Calculated properties

| compound | symmetry | system | functional | remark | result | experiment |
|---|---|---|---|---|---|---|
| MgSn2Se4 | C2 | - | r2SCAN+rVV10 | - | B/G 2.63; longitudinal sound velocity 2.67 km/s; transverse speed of sound 1.34 km/s; mean sound velocity vm 1.50 km/s; Debye temperature TD 145 K; minimum lattice thermal conductivity 0.31 W m-1 K-1 | - |
| TiTaSnC | P6̄m2, hexagonal | - | DFT (r2SCAN) | - | ΔHf -0.60 eV per atom | - |
| CuPdSe₂Cl | Pnma, orthorhombic | - | r2SCAN+rVV10 | - | energy above the convex hull of competing phases 8 meV atom⁻¹ | - |
| (101̄0) BaMgNiF₆ surface | P3̄1c, trigonal | top layer Ni (out of MgNi), then half a layer of F, half a layer of F, Mg (out of MgNi) and Ba₂F₄ | r2SCAN+U | - | E_surf 0.73 J m⁻² | - |
| Ni₂In | Pnma, orthorhombic | +1% axial strain in the [001] direction | AM05 | - | electronic DOS in a window of about ±0.4 eV centered on the Fermi energy 0.819 states/eV per atom | - |
| β-MgMoO₄ | C2/m, monoclinic | +4.5% uniaxial deformation along [100], cell otherwise fixed | r2SCANh | - | theoretical band gap Eg 5.06 eV | MgMoO4 (C2/m): optical gap 4.97 eV (the energy at which the edge's Urbach tails converge, from 100 to 500 K, by optical absorption, on a single crystal) |
| Pb6B10O21 | P-1 | Cl on O's site, site 2i at 0.45 0.78 0.47, in the growth that favours it most | r2SCAN with HSE06 band edges | further charges may be stable | formation energy at the VBM for charge state +1 -0.39 eV; formation energy at the VBM for charge state 0 2.77 eV; formation energy at the VBM for charge state -1 6.75 eV | - |
| ScPt₂Ge | Cmcm, orthorhombic | - | DFT (r2SCAN) | - | plasma energy ħω_p 3.76 eV; root-mean-square Fermi velocity 5.66 ×10⁵ m/s; ρλ 20.9 ×10⁻¹⁶ Ω m²; ωp,min 2.30 eV; largest intraband plasma frequency 5.08 eV; ρλ product along the best axis 12.2 ×10⁻¹⁶ Ω m² | - |
| GdRuCu | Imma, orthorhombic | - | DFT (r2SCAN) | - | orbital-resolved DOS at EF for Gd 5d (eV⁻¹ per Gd atom) 0.55; orbital-resolved DOS at EF for Gd 4f (eV⁻¹ per Gd atom) 0.032; orbital-resolved DOS at EF for Ru 4d (eV⁻¹ per Ru atom) 0.89; orbital-resolved DOS at EF for Cu 3d (eV⁻¹ per Cu atom) 0.12 | - |
| SnI₂O₆F₂ | P2₁, monoclinic | neutral F vacancy (site 2 of 2), relative to the pure elements, supercell of 44 atoms | r2SCAN+rVV10 | - | ΔEf 4.69 eV | - |
| bixbyite In₂O₃ | - | Ti on the In site next to Zn on the In site | hybrid DFT (HSE06) | shallow levels aren't counted | minimum stable charge 0 e | - |
| Ba2Ca2Sb2O | I4/mmm | at 600 K | r2SCAN+rVV10 | - | lattice contribution to the thermal conductivity along a within one grain of size 100 nm 1.6 W m-1 K-1; lattice thermal conductivity along the b axis within a single 100 nm grain 1.6 W m-1 K-1; intragrain lattice thermal conductivity along c for a grain size of 100 nm 0.55 W m-1 K-1 | - |
| DyCuPb | P6₃mc, hexagonal | - | DFT (r2SCAN) | - | EFG Vzz (Cu) -0.13 ×10²¹ V/m²; asymmetry parameter η of the Cu EFG tensor 0.00; size of the Cu NMR quadrupolar coupling CQ 0.696 MHz; position of the highest-frequency peak in the copper NQR spectrum 0.348 MHz; EFG Vzz (Pb) 15.5 ×10²¹ V/m²; asymmetry parameter η of the Pb EFG tensor 0.00 | - |
| yavapaiite-type BaGe(PO4)2 | C2/m | electrons | HSE06 + SOC | - | Seebeck coefficient (1e+18 cm⁻³ doping, 300 K) -431 μV K⁻¹; Seebeck coefficient (1e+19 cm⁻³ doping, 300 K) -239 μV K⁻¹; Seebeck coefficient (1e+20 cm⁻³ doping, 300 K) -88 μV K⁻¹; Seebeck coefficient (1e+21 cm⁻³ doping, 300 K) -50 μV K⁻¹ | - |
| MnF₃ | C2/c, monoclinic | - | r2SCAN+U | - | shear modulus 23.4 GPa; tensile modulus 54.0 GPa; negative ratio of transverse to axial strain 0.16; D_calc 3.67 g/cc; bulk modulus B 20.4 GPa; universal anisotropic index 3.2 | density 3.701 g/cm³ (monoclinic, VF3 type, powder, 291 K, X-ray diffraction) |
| CuZn2 | C2/m | - | DFT (r2SCAN) | - | average Bader volume per Cu atom 12.8 Å^3; average Bader volume per Zn atom 13.0 Å^3 | - |